When Pd3Pb (Pm-3m) is measured, the formation enthalpy is -0.307 eV per atom (by direct synthesis calorimetry).
Task: estimate the OFR2 result for Cu3Au-type Pd3Pb.
Answer: ΔEf -0.30 eV per atom

In the lab, AuI (P42/ncm) shows a formation enthalpy of 0 eV/atom (powder, 298.15 K, evaluated thermochemical table).
Q: What does RPA give for gold(I) iodide (P4_2/ncm, tetragonal) (geometry from r2SCAN plus rVV10 nonlocal correlation)?
A: The ΔEf is -0.04 eV per atom.

Q: What does HSE06 give for Ta5VCr2 (I4/mmm)?
A: The ΔEf is 0.25 eV per atom.

Task: estimate the vdW-DF-cx result for Ru2O2BrF3 (C2) (remark: doubtful: it includes the strain energy of another functional's geometry).
Answer: ΔEf -1.32 eV per atom

Q: What does rev-vdW-DF2 give for CaRuIrSi2 (I-4m2, tetragonal) (remark: doubtful: it includes the strain energy of another functional's geometry)?
A: The ΔEf is -0.79 eV per atom.

Task: estimate the r²SCAN result for SrCuSi (P6_3/mmc, hexagonal).
Answer: ΔEf -0.39 eV per atom

Q: What does HSE06 give for Mn2FeSi (F-43m, cubic) (remark: doubtful: it includes the strain energy of another functional's geometry)?
A: The ΔEf is 0.23 eV per atom.

Q: What does r²SCAN give for Y6PtAs2Se3 (C2/m, monoclinic)?
A: The ΔEf is -1.86 eV per atom.

Q: What does HSE06 give for Sc4S3 (R-3m, rhombohedral) (remark: doubtful: it includes the strain energy of another functional's geometry)?
A: The ΔEf is -1.77 eV per atom.

Q: What does r²SCAN give for KSn (I4_1/acd, tetragonal)?
A: The ΔEf is -0.37 eV per atom.

Task: estimate the GGA-PBEsol result for LaFe2Pb (P6_3/mmc, hexagonal).
Answer: ΔEf 0.13 eV per atom

Task: estimate the r²SCAN result for YAuSnS3 (Cmcm).
Answer: ΔEf -1.16 eV per atom